First-principles data

Compound  Space group  Case  Theory  Result  experimental value
Cl₆Na₂Te  R3̄, #148  -  HSE06 hybrid DFT  calculated direct band gap 3.86 eV; calculated band gap including spin-orbit coupling 3.49 eV; calculated smallest direct gap including spin–orbit coupling (SOC) 3.62 eV  -
Br₂LaSe₂  P1̄, #2  -  r²SCAN+rVV10  energy separation between the two highest valence bands 0.18 eV  -
AsBrCl₆Cu  P1, #1  -  r²SCAN+rVV10 shifted to the HSE06 gap  calculated offset of the absorption onset above the band gap 0.11 eV; E_onset (direct absorption, α = 10/μm) 2.36 eV; α_dir(589 nm) 0.00 per μm; ideal PCE at 0.5 μm absorber thickness (direct transitions only) 14.8 %  -
MoNb₂Sb  Ama2, #40  -  r2SCAN meta-GGA  magnitude of the Sb quadrupole coupling constant 34.7 MHz; maximum antimony nuclear quadrupole resonance (NQR) frequency 10.2 MHz  -
Cu₂HgSe₄Si  I4̄2m, #121  ε_biax = -4.5% in the (001) plane  PET-OMAD-S (machine-learned potential)  min. optical phonon freq. at Γ (imag. as negative) 29.09 1/cm  -
Ba₂S₆TaZr  R3̄m, #166  -  r2SCAN meta-GGA  hull distance 41 meV atom⁻¹; energy of cohesion 5.46 eV atom⁻¹; theoretical density 5.00 g/cm^3; formation energy per atom including spin-orbit coupling -1.913 eV atom⁻¹  -
Cl₄CrLi₂  C2/c, #15  -  r²SCAN+U  density-of-states mass of conduction electrons 4.2 m0; effective density of states for electrons at T = 300 K 2.2e+20 cm^-3; energy of the next same-spin conduction band above the lowest conduction band 2.05 eV; hole eff. mass 8.1 m0; hole density-of-states effective mass 7.4 m0; effective DOS Nv (T = 300 K) 5.1e+20 cm^-3  -
C₁₂H₂₀Ca₂CuN₆O₂₂  P1̄, #2  -  r²SCAN+rVV10  saturation magnetic polarisation Js 0.020 T  -
lead(II) telluride  P6₃/mmc, #194  -  r²SCAN+rVV10  bulk modulus K 43 GPa  PbTe (NaCl-type, Fm-3m): bulk modulus 39.76 GPa (298 K, adiabatic)
tetragonal NbAs(001)/hexagonal ScB₂(101̄1) stack  -  -  r²SCAN+rVV10  shortest distance across the interface 2.15 Å  -
β-CuPd  -  -  SG4  formation enthalpy -0.11 eV atom⁻¹  formation enthalpy -25.3 kJ/mol, or -0.131 eV/atom
Al₃C₃Sc  P6₃/mmc, #194  -  HSE06 with spin–orbit coupling  intrinsic conductivity normalised by the relaxation time τ at 600 K 0.0054 ×10¹⁸ per Ω m s; intrinsic conductivity normalised by the relaxation time τ at 900 K 0.11 ×10¹⁸ per Ω m s  -